Calculated properties

formula, space group, system, method, calculated bandgap [eV], measured
ZrTi2Pt3Si3, P3m1, "+2% biaxial strain in the (0001) plane, other dimensions held", mBJ, 1.09, -
Ba2HgAs2, Cmc21, "(001) in-plane biaxial strain of -2.4%, no out-of-plane cell relaxation", GW (G0W0@r²SCAN), 0.60, -
Li3Mg2NbO6, Fddd, -, hybrid DFT (HSE06), 5.26, -
K3Sc(PO4)2, P-3m1, -, DD-r²SCANH, 8.46, -
CoPdO3, R-3, -, hybrid DFT (HSE06), 2.28, -
InAl3Ga3P4Sb3, Cm, +3% biaxial strain in the (001) plane, DSH, 0.96, -
rutile-type zirconium(IV) oxide, -, -, hybrid DFT (HSE06), 5.21, ZrO2 (phase not stated): band gap = 5.8 eV (indirect)
Zr2NiGeSi, C2/m, (001) in-plane biaxial strain of +2.4%, hybrid DFT (HSE06), 0.00, -
RhI3, C2/m, -, hybrid DFT (HSE06), 1.90, optical gap = 1.2 eV (powder)
MoV4, I4/m, on the lattice of MoFe4, PBEsol+DMFT, 0.00, -
HgCd3Se4, Pmn21, -, hybrid DFT (HSE06), 1.14, -
Tl2TiO3, Pnma, -, DFT (r2SCAN), 2.36, -
Li2SnF6, P-31m, -, DFT (r2SCAN), 6.32, -
Na5SiO3N, P21/m, -, DFT (r2SCAN), 2.03, -
Mg2HfAl, P4/mmm, cell parameters taken from Mg2HfIn, SCAN+rVV10, 0.00, -
CaCr2(P2O7)2, P1, -, hybrid DFT (HSE06), 4.42, -